Simulation summary

HSE predicts that orthorhombic tellurium dioxide [Fdd2] (5 GPa) has an a of 7.834 Å, a cell length b of 10.26 Å, a unit cell dimension c of 4.281 Å, a calculated density of 6.159 g/cm^3, a mean nearest-neighbor separation of 1.876 Å and a minimum first-shell distance around O of 1.876 Å. In the lab, TeO2 (paratellurite, P41212) at ambient pressure shows a density of 5.99 g/cm³ (298 K). r²SCAN predicts that monoclinic Li2Mn3PuS6 (lithium manganese plutonium sulfide) [C2/m] has an energy above the convex hull of 3 meV per atom, a cohesive energy per atom of 4.22 eV atom⁻¹, a calculated density of 4.68 g/cm^3 and a DFT+SOC formation energy of -1.405 eV atom⁻¹. r²SCAN predicts that orthorhombic NbPdSi (niobium palladium silicide) [Pnma] has a Nb 4d contribution to N(EF) in states per eV per Nb atom of 0.99, a Pd 4d contribution to N(EF) in states per eV per Pd atom of 0.36 and a Si 3p contribution to N(EF) in states per eV per Si atom of 0.22. r²SCAN predicts that ZrTi3Sb2P2 [P3m1] has a shear modulus of elasticity of 74.8 GPa, a Young's modulus E of 186 GPa, a Poisson coefficient of 0.24, a calculated density of 5.96 g/cm^3, a hydrostatic bulk modulus of 120 GPa and a universal anisotropy factor AU of 0.66. r2SCAN + SOC predicts that electrons in orthorhombic Ba2ZnBiSb (barium zinc bismuth antimonide) [Cmc2_1] (remark: The undoped crystal's own electrons and holes change the coefficient by 10 μV/K or more up to 10¹⁹ per cm³ at 600 K and up to 10¹⁹ at 900 K, and the second set's often at heavier doping and lower temperature too. Those values hang on the gap, and on giving electrons and holes the same relaxation time. r2SCAN usually makes a gap too narrow. HSE06 gives these bands a gap of 0.25 eV) has a thermopower S with 1e+18 carriers/cm³ at 300 K of -208 μV K⁻¹, a thermopower S with 1e+19 carriers/cm³ at 300 K of -91 μV K⁻¹ and a thermopower S with 1e+20 carriers/cm³ at 300 K of -67 μV K⁻¹. r2SCAN + SOC predicts that monoclinic niobium oxide diiodide [C2] (remark: The undoped crystal's own electrons and holes change the coefficient by 10 μV/K or more up to 10¹⁹ per cm³ at 900 K, and the second set's often at heavier doping and lower temperature too. Those values, of which some even have their sign reversed, hang on the gap, and on giving electrons and holes the same relaxation time. r2SCAN usually makes a gap too narrow. HSE06 gives these bands a gap of 1.61 eV) has a Seebeck coefficient along the maximum-conductivity direction at zero doping and T = 600 K of -973 μV K⁻¹, a Seebeck coefficient along the maximum-conductivity direction at zero doping and T = 900 K of -687 μV K⁻¹, an intrinsic Seebeck coefficient along the second most conductive axis at 600 K of -58 μV K⁻¹, an intrinsic Seebeck coefficient along the second most conductive axis at 900 K of -42 μV K⁻¹, an intrinsic Seebeck coefficient along the least conductive principal axis at 600 K of 742 μV K⁻¹ and an intrinsic Seebeck coefficient along the least conductive principal axis at 900 K of 575 μV K⁻¹. HSE predicts that the (110) facet of zircon-type tantalum borate (2 O termination above TaB, from the bulk band edges) has a surface IP of 9.43 eV. r2SCAN+rVV10 predicts that hexagonal Rb3Na2AuP2 (rubidium sodium gold phosphide) [P6_3/mmc] has a ΔHf of -0.45 eV atom⁻¹. r2SCAN+rVV10 predicts that tetragonal C16H20Fe4MoN4O20 [I-42m] has a calculated band gap of 0.15 eV. r²SCAN gives orthorhombic Ca2Pt5Be4 intermetallic [Fmmm] a bandwidth of hyperbolic dispersion of 0.00 eV and an interband ε2 averaged over 800–2500 nm of 43. r²SCAN gives tetragonal Y5AgS8 (yttrium silver sulfide) [I-4] a principal component of the electric field gradient at the silver site of 6.80 ×10²¹ V/m² and an EFG asymmetry parameter η at the Ag site of 0.00. r²SCAN gives tetragonal Ti2Ni2Pt intermetallic [P4/mbm] (remark: metallic, and in good metals electrons carry most of the heat) a ratio of bulk to shear moduli (K/G) of 2.30, a longitudinal acoustic velocity of 5.62 km s⁻¹, a transverse elastic wave velocity vt of 2.95 km s⁻¹, a mean sound velocity vm of 3.30 km s⁻¹, a Debye temperature of 413 K and an amorphous limit of the lattice thermal conductivity of 1.1 W/mK. r²SCAN predicts that rhombohedral Pd3PtAg3 intermetallic [R-3] has a ratio of absorption cross-section to particle volume for a small sphere suspended in water at wavelengths of 400 to 700 nm of 19 μm²/μm³ and a ratio of absorption cross-section to particle volume for a small sphere suspended in water at wavelengths of 700 to 1350 nm of 4.5 μm²/μm³. r2SCAN+rVV10 predicts that triclinic C6H12Ga4O18P6 [P-1] has an electron DOS effective mass of 0.83 m_0, an electron effective density of states (Nc) at 300 K of 1.9e+19 per cm³, a ΔE to next CB of 0.41 eV, an effective mass (holes) of 9.2 m_0, a density-of-states mass md* for holes of 7.0 m_0 and an effective density of states in the valence band at 300 K of 4.6e+20 per cm³. r²SCAN predicts that monoclinic Cs2Cu3TiF12 (cesium copper titanium fluoride) [P2_1/c] has a bulk modulus B of 32 GPa. r2SCAN+U predicts that tetragonal Mg14ZnNiO16 (magnesium zinc nickel oxide) [P4/mmm] (temperature: 600 K) has a lattice thermal conductivity (kL) of 13 W/mK, an isotopically pure lattice thermal conductivity of 13 W/mK, a κL at 100 nm grain size of 7.6 W/mK, a lattice contribution to the thermal diffusivity of 3.2 mm²/s, a volumetric specific heat at constant volume of 4.12 MJ/(m³ K) and a heat-capacity-weighted anharmonic linewidth (% of frequency) of 2.4. r2SCAN+rVV10 predicts that monoclinic Ba2S7Si2Zn [C2/c] has a VBM-referenced center of mass of the occupied S 3p partial DOS of -1.90 eV. r²SCAN predicts that tetragonal SrHgIn2Ge (strontium mercury indium germanide) [I4mm] has a lowest zone-centre optic mode frequency (negative when imaginary) of 15.87 cm-1. r²SCAN gives the (100) facet of tetragonal V4Ru4Ni5 intermetallic [I4/m] (thickness t = 13.8 Å) a mean nearest-neighbor separation of 2.392 Å, a separation of the film's two opposite outermost atomic planes of 12.89 Å and a closest atom–atom distance of 2.208 Å. HSE gives Ba2(CN2)Cl2 [C2/m] a calculated band gap of 5.13 eV. r²SCAN gives tetragonal Ta3Fe intermetallic [P4/mmm] a Ta 5d contribution to N(EF) in states per eV per Ta atom of 0.51 and a Fe 3d contribution to N(EF) in states per eV per Fe atom of 0.38. r2SCAN+U gives Cu3In2(PO4)4 [P21/c] a maximum integrated spin magnetization within an atomic sphere of 0.75 Bohr magnetons, a mean spin splitting ⟨ΔEs⟩ of the filled bands (topmost 1 eV) of 0.015 eV, a mean spin-splitting energy over the first 1 eV of the unoccupied bands of 0.001 eV and an energy of the lowest competing magnetic order relative to the lowest altermagnetic order of 0.2 meV per magnetic atom. r²SCAN predicts that monoclinic Ni3PdSi4 (nickel palladium silicide) [P2_1/m] has a superconducting critical temperature Tc at μ* = 0.10 of 0.00 K and a superconducting critical temperature Tc at μ* = 0.16 of 0.00 K. r2SCAN+rVV10 predicts that the (101) facet of monoclinic As2S2Se [P2_1/c] (a half layer of As2S2 termination above AsSeS, from the bulk band edges) has a surface IP of 5.59 eV. r²SCAN predicts that cubic Fe15Ni intermetallic [Pm-3m] has a largest phonon frequency in the Brillouin zone of 312 cm-1, a mean vibrational frequency of 222 cm-1, a first-moment Debye temperature of 427 K, a largest gap in the phonon spectrum of 0 cm-1, a ZPE of 41.4 meV per atom and a constant-volume specific heat capacity at 298 K of 0.403 J/g·K. GGA-PBE predicts that double perovskite cesium sodium bismuth chloride has an atomic volume of 33.8 Å3/atom. In the lab, it shows a volume of 31.87 Å³/atom (298 K, diffraction). AMSET without the carriers' screening of phonons (r2SCAN's bands fitted to HSE06's, with spin-orbit coupling) predicts that monoclinic Mg3S2Se [C2/c] (temperature: 900, bands: hse06, carriers: holes, doping: 19) has an AMSET thermopower at 900 K for 10¹⁹ cm⁻³ hole doping of 547 μV K⁻¹, a p-type PF_max (AMSET, 900 K) of 8.0 μW/(cm K²), a maximum p-type power factor along the best axis at 900 K from AMSET of 8.9 μW/(cm K²), a p-type power factor anisotropy at 900 K (AMSET, best-axis peak over worst-axis value at the same doping) of 1.3 and a peak p-type ZT at 900 K with an assumed lattice thermal conductivity of 0.52. r²SCAN predicts that tetragonal ordered Ba0.5Sr0.5WO4 [I-4m2] has a Fröhlich α (electrons) of 4.10, an electron polaron binding energy of 172 meV, an e⁻ polaron eff. mass of 2.9 m_0 and an effective LO phonon energy ħω_LO of 40 meV. r2SCAN+rVV10 predicts that Pb2O(OH)I [C2/m] has a hydrostatic bulk modulus of 12.3 GPa. HSE gives monoclinic LaP2S6Tl [P2_1/c] a calculated band gap of 3.48 eV. r²SCAN gives cubic ZrPd2Cd intermetallic [Fm-3m] a ⟨V_Bader⟩(Zr) of 13.7 Å³, a ⟨V_Bader⟩(Pd) of 19.9 Å³ and a ⟨V_Bader⟩(Cd) of 16.8 Å³. WC predicts that cubic TiCr3N4 (titanium chromium nitride) [Pm-3m] (remark: not the ground state; doubtful: it includes the strain energy of another functional's geometry) has a mixing enthalpy with respect to Fm-3m TiN and Fm-3m CrN of -44.36 meV per atom.